Calculated properties

* delafossite ScCuO2 [R-3m], Au substituting for Cu, 12.5% Au: HSE theoretical widest DOS gap near the Fermi level EF 3.497 eV, theoretical HOMO-LUMO energy gap ΔEHL 3.497 eV; vs lab value: undoped ScCuO2 (3-layer polytype, R-3m): optical gap 3.88 eV (powder, UV-vis absorption spectra)
* half-Heusler RhScTe, +0.75% biaxial strain in the (001) plane: PET-MAD-S 1.6+D3(BJ) (machine-learned potential) (remark: without LO-TO splitting) highest phonon wavenumber at q = 0 (without LO–TO splitting) 227 cm⁻¹
* trigonal Mn2Na14O9 [P-3]: r2SCAN+U 1D u_rms(Na) at 0 K 0.063 Å, 1D u_rms(Mn) at 0 K 0.044 Å, 1D u_rms(O) at 0 K 0.061 Å
* orthorhombic CrCl2 [Pnnm]: AM05 theoretical bandgap 1.16 eV
* rhombohedral UO2Cl2 [R-3m]: rVV10 formation enthalpy -2.52 eV atom⁻¹; vs lab value: UO2Cl2 (Pnma): formation enthalpy -1242.6 kJ/mol, or -2.5757 eV/atom (powder, measured at 323.15 K, corrected to 298.15 K, solution calorimetry)
* Pb5ZrTi4O15 [Cmm2]: r²SCAN bulk-to-shear modulus ratio 1.82, longitudinal sound velocity 4.33 km/s, shear-wave speed cs 2.44 km/s, Debye velocity 2.72 km/s, Debye temperature 341 K, minimum lattice contribution to the thermal conductivity 0.91 W/mK
* HoCu4Al8 [I4/mmm]: r²SCAN critical strain at the ideal tensile strength 32 %, σ_ideal (tension ∥ c) 17.3 GPa
* Sc2SeS [R-3m]: r²SCAN (remark: metallic, and in good metals electrons carry most of the heat) Wiedemann–Franz electronic thermal conductivity at room temperature 15 W/mK, bulk-to-shear modulus ratio 1.87, longitudinal sound velocity 6.11 km/s, shear-wave speed cs 3.42 km/s, Debye velocity 3.81 km/s, Debye temperature 424 K, minimum lattice contribution to the thermal conductivity 1.0 W/mK
* monoclinic VTiTe4 [P2/m]: r2SCAN+D4 net spin moment 0.26 Bohr magnetons per atom
* Ba2SrIr [Cmcm]: r2SCAN+rVV10 net spin magnetic moment including spin–orbit interaction 0.17 μB per formula unit
* Ca4IrO6 [R-3c], Mg substituting for Ca (6-fold site), 1 in 16: GGA-PBEsol substitution energy 0.75 eV
* cubic BaSiH6 [Fm-3m]: PET-MAD-S 1.6 (machine-learned potential) C11 72.32 GPa, C12 5.19 GPa, C44 -0.85 GPa
* tetragonal ordered In0.8Ga0.2As [I-4], on the lattice of In4GaP5: GGA-PBEsol shear modulus (VRH average) 28.55 GPa, polycrystalline Young's modulus (Hill) 77.72 GPa, C11 124.4 GPa, C12 73.57 GPa, C13 81.83 GPa
* chalcopyrite GaCuSe2(110) slab, GaCuSe2 termination above GaCuSe2: r²SCAN surface formation energy 0.42 J/m²
* monoclinic Zn4AuPd [C2/m]: r²SCAN average Bader volume of Pd 17.3 Å3, average Bader volume of Au 20.3 Å3, average Bader volume of Zn 12.4 Å3
* orthorhombic MoCa2O4 [Pbca], at 600 K: r2SCAN+U phonon frequency below which 50% of the heat is carried for a grain size of 100 nm 85 cm⁻¹, phonon frequency below which 90% of the heat is carried for a grain size of 100 nm 251 cm⁻¹
* rhombohedral Bi2Sr3Se6 [R-3m]: r2SCAN+rVV10 and r2SCAN Frohlich constant for electrons 1.33, polaron binding energy E_pol (electron) 24 meV, e⁻ polaron eff. mass 0.38 m0, mean LO phonon frequency ωLO 18 meV
* tetragonal BiF4 [I4/mmm]: r2SCAN+rVV10 E above hull 110 meV atom⁻¹, cohesive energy 3.36 eV atom⁻¹, density ρ 6.31 g/cm^3, ΔEf with SOC -2.031 eV atom⁻¹
* CoRhTeO6 [P-31c]: r2SCAN+U modulus of rigidity 69.7 GPa, Young modulus 181 GPa, Poisson's ratio σ 0.30, density ρ 6.44 g/cm^3, B 137 GPa, universal anisotropy index (5G_V/GR + KV/KR − 6) 0.52
* rhombohedral SnAg5 [R32], on the lattice of Pd5Sn: rSCAN density of states within about 0.2 eV of the Fermi energy 0.234 states/eV per atom
* monoclinic GaIn2Cu3Se6 [C2], indium-on-gallium antisite, in the growth that favours it most: r2SCAN with HSE06 band edges ΔEf(q = 0) with the Fermi energy at the VBM -0.01 eV
* orthorhombic AlMgCa [Pmmn]: r²SCAN λ at the reflectance dip 440 nm, R at the reflectance dip 52 %
* Fm-3m Pt(100) on P-4m2 InGaSb2(001) [zincblende (100)]: r2SCAN+rVV10 shortest interatomic distance across the interface 2.48 Å, interface dipole potential 1.41 eV
* 1L-TiS3 contacted by antimony(01-12): r2SCAN+rVV10 with HSE06 band edges (remark: this method failed a lab check: a barrier's change between two contacts, against spectra) n-SBH 0.288 eV, p-SBH 0.827 eV
* orthorhombic PuCdO4 [Cmmm]: r²SCAN VB1–VB2 splitting in the spin channel of the VBM 0.60 eV
* Ruddlesden–Popper Ti3Sr4O10, -0.5% biaxial strain in the (001) plane: r2SCAN+D3(BJ) static relative permittivity 117.6; vs lab value: unstrained Ti3Sr4O10 (I4/mmm): static permittivity 76.1 (ceramic, at 2.2 GHz)
* monoclinic MnSrO3 [C2/c]: r2SCAN+U net spin moment 0.00 Bohr magnetons per atom
* a-Sb18Se5Si7Te70: r2SCAN+rVV10 (remark: a learned potential made the glass) specific heat capacity in the harmonic approximation at 100 K 0.172 kJ/(kg K), specific heat capacity in the harmonic approximation at 150 K 0.190 kJ/(kg K), specific heat capacity in the harmonic approximation at 200 K 0.199 kJ/(kg K), specific heat capacity in the harmonic approximation at 250 K 0.203 kJ/(kg K), specific heat capacity in the harmonic approximation at room temperature 0.206 kJ/(kg K), specific heat capacity in the harmonic approximation at 400 K 0.209 kJ/(kg K)
* 2H-AlCuO2 [P6_3/mmc]: r²SCAN dω_max/dP 4.7 cm-1/GPa, −d ln ω_max/d ln V 0.98, smallest Gruneisen parameter of phonon modes at 50 cm-1 and above -1.6, bulk modulus 181 GPa; vs lab value: AlCuO2 (R-3m): bulk modulus 200 GPa (high-pressure X-ray diffraction)
* monoclinic HfYLa2As4 [P2/m]: r2SCAN+rVV10 La-5d N(EF) per eV per La atom 0.32, La-4f N(EF) per eV per La atom 0.065, Y-4d N(EF) per eV per Y atom 0.24, Hf-5d N(EF) per eV per Hf atom 0.48, As-4s N(EF) per eV per As atom 0.002, As-4p N(EF) per eV per As atom 0.076
* germanium selenide (100) [Pnma] on a mercuric fluoride (111) [Fm-3m] substrate: r2SCAN+rVV10 with HSE06 band edges hole barrier from the film into the substrate 2.27 eV, electron barrier from the substrate into the film 1.12 eV
* orthorhombic CrCo2NaF8 [Cmmm]: r2SCAN+U shifted to the HSE06 gap index of refraction along a at a wavelength of 589 nm 1.55, index of refraction along b at a wavelength of 589 nm 1.53, refractive index at 589 nm for light polarized along c 1.56